Crystal, Symmetry, Case, experiment, Method, Remark, Result
AuAg7, Fm-3m, -, -, DFT-r2SCAN, -, lattice constant a 8.211 Å
C6H4S4, P-1, -, "a = 8.31, b = 12.78, c = 7.958 Å (100 K, X-ray diffraction, on the paper's own axes)", r²SCAN+D3(BJ), -, lattice constant a 7.817 Å; b-axis lattice constant 8.318 Å; lattice parameter c 12.71 Å; theoretical density 1.713 g cm⁻³; average nearest-neighbor distance 1.307 Å; shortest C–neighbor distance in the first coordination shell 1.080 Å
Cs4Ge(P2Se6)2, Pca21, -, "a = 14.327, b = 7.62, c = 24.63 Å (293 K, diffraction, on the paper's own axes)", vdW-DF-cx, -, lattice constant a 14.211 Å; b-axis lattice constant 7.492 Å; lattice parameter c 24.486 Å
WMo3STe7, P1, "bismuth incorporated on the tellurium sublattice (site 7 of 7), 1 in 28", -, r²SCAN+rVV10, -, lattice constant a 3.496 Å; b-axis lattice constant 6.022 Å; lattice parameter c 14.57 Å; mean distance between the dopant and its 3 nearest neighbours 2.862 Å; volumetric strain based on volume per atom 0.080 %
Ga2AlB2P5, R3m, R3m order with 14% unlike pairs, -, DFT-r2SCAN, -, lattice constant a 3.604 Å; lattice parameter c 44.76 Å; theoretical density 3.393 g cm⁻³; average nearest-neighbor distance 2.137 Å
infinite-layer SrCuO2, -, "tellurium incorporated on the copper sublattice, 1 in 8", -, DFT-r2SCAN, -, lattice constant a 3.964 Å; lattice parameter c 3.453 Å; mean distance between the dopant and its 4 nearest neighbours 2.029 Å; volumetric strain based on volume per atom 3.132 %
La2RhBi4, P-4m2, -, -, DFT-r2SCAN, -, lattice constant a 4.651 Å; lattice parameter c 9.925 Å
BaCaTe2, P4/mmm, -, -, DFT-r2SCAN, -, lattice constant a 4.792 Å; lattice parameter c 6.770 Å; theoretical density 4.622 g cm⁻³; average nearest-neighbor distance 3.385 Å; average distance between Ca and its 6 nearest neighbours 3.387 Å
In3AlAsSb3, P3m1, "cadmium incorporated on the aluminum sublattice, 1 in 4", -, DFT-r2SCAN, -, lattice constant a 4.468 Å; lattice parameter c 14.89 Å; mean distance between the dopant and its 4 nearest neighbours 2.772 Å; volumetric strain based on volume per atom 0.593 %
Ca2Pt3CuAl4, C222, "gallium incorporated on the aluminum sublattice (site 1 of 3), 1 in 12", -, DFT-r2SCAN, -, lattice constant a 6.085 Å; b-axis lattice constant 6.098 Å; lattice parameter c 10.00 Å; mean distance between the dopant and its 4 nearest neighbours 2.547 Å; volumetric strain based on volume per atom 0.067 %
alpha-tin, Fd-3m, -, "a = 6.49 Å (α (grey, cubic))", AM05, -, lattice constant a 6.556 Å
YAlGe, P21/m, -, -, DFT-r2SCAN, -, lattice constant a 4.030 Å; b-axis lattice constant 5.763 Å; lattice parameter c 5.609 Å; theoretical density 5.148 g cm⁻³; average nearest-neighbor distance 2.787 Å; average distance between Y and its 9 nearest neighbours 3.080 Å
Pd3As, P1, -, -, DFT-r2SCAN, -, lattice constant a 4.838 Å; b-axis lattice constant 7.516 Å; lattice parameter c 7.516 Å
Hf2TaNbCr8, P-4m2, -, -, DFT-r2SCAN, -, lattice constant a 4.934 Å; lattice parameter c 6.970 Å; theoretical density 10.24 g cm⁻³; average nearest-neighbor distance 2.603 Å
spinel manganese thiochromite, -, -, a = 10.06 Å (spinel), vdW-DF3-opt2, -, lattice constant a 9.956 Å
TiCo2Al2, R3m, -2% uniaxial strain along [0001], -, DFT-PBEsol, -, lattice constant a 2.762 Å; lattice parameter c 29.38 Å; theoretical density 5.641 g cm⁻³; average nearest-neighbor distance 2.440 Å; shortest Co–neighbor distance in the first coordination shell 2.438 Å; distance from cobalt to the furthest atom in its first coordination sphere 2.762 Å
Al3Sc2In2N7, I4/mmm, -0.75% biaxial strain in the (001) plane, -, DFT-r2SCAN, -, lattice constant a 3.111 Å; lattice parameter c 30.50 Å; theoretical density 5.609 g cm⁻³; average nearest-neighbor distance 2.065 Å; shortest N–neighbor distance in the first coordination shell 1.914 Å; distance from nitrogen to the furthest atom in its first coordination sphere 2.438 Å
TaRuCoPt, Pmmm, "iron incorporated on the cobalt sublattice, 1 in 8", -, DFT-PBEsol, -, lattice constant a 3.732 Å; b-axis lattice constant 3.763 Å; lattice parameter c 3.921 Å; mean distance between the dopant and its 12 nearest neighbours 2.694 Å; volumetric strain based on volume per atom 0.191 %
Ca2CuO3 (dicalcium cuprate), Immm, +0.5% uniaxial strain along [001], "Ca2CuO3 (Immm): a = 3.259, b = 3.779, c = 12.239 Å (diffraction, on the paper's own axes); unstrained Ca2CuO3 (Immm): density 4.21 g/cm³ (single crystal, X-ray density)", DFT-r2SCAN, -, lattice constant a 3.245 Å; b-axis lattice constant 3.777 Å; lattice parameter c 12.16 Å; theoretical density 4.273 g cm⁻³; average nearest-neighbor distance 2.051 Å; shortest O–neighbor distance in the first coordination shell 1.888 Å
TiRu2Ge, Fm-3m, -, "a = 6.034 Å (polycrystal, 300 K, powder X-ray diffraction)", DFT-r2SCAN, -, lattice constant a 6.039 Å; theoretical density 9.730 g cm⁻³; average nearest-neighbor distance 2.615 Å; shortest Ti–neighbor distance in the first coordination shell 2.615 Å; distance from titanium to the furthest atom in its first coordination sphere 2.615 Å
MnPS3 (manganese phosphorus trisulfide), C2/m, -, "a = 6.077, b = 10.55, c = 6.805 Å (monoclinic layered, powder XRD, on the paper's own axes)", MS2, -, lattice constant a 6.041 Å; b-axis lattice constant 10.467 Å; lattice parameter c 7.182 Å; crystallographic angle β 106.01 degrees
SnSiGe2, P-4m2, "antimony incorporated on the tin sublattice (site 1 of 2), 25% Sb", -, DFT-r2SCAN, -, lattice constant a 4.146 Å; mean distance between the dopant and its 4 nearest neighbours 2.660 Å; volumetric strain based on volume per atom 1.237 %
Au3In, Pmmn, at 6 GPa, "Au3In (Pmmn): a = 4.746, b = 5.864, c = 5.168 Å (diffraction, on the paper's own axes)", DFT-r2SCAN, "doubtful: the k-mesh, or the interpolation on it, may be too coarse", lattice constant a 4.661 Å; b-axis lattice constant 5.909 Å; lattice parameter c 5.125 Å; average nearest-neighbor distance 2.882 Å; shortest Au–neighbor distance in the first coordination shell 2.880 Å; distance from gold to the furthest atom in its first coordination sphere 2.980 Å
rhombohedral perovskite LAO, -, "rhodium incorporated on the aluminum sublattice, 1 in 8", -, DFT-r2SCAN, -, lattice constant a 5.411 Å; lattice parameter c 13.15 Å; mean distance between the dopant and its 6 nearest neighbours 2.012 Å; volumetric strain based on volume per atom 1.928 %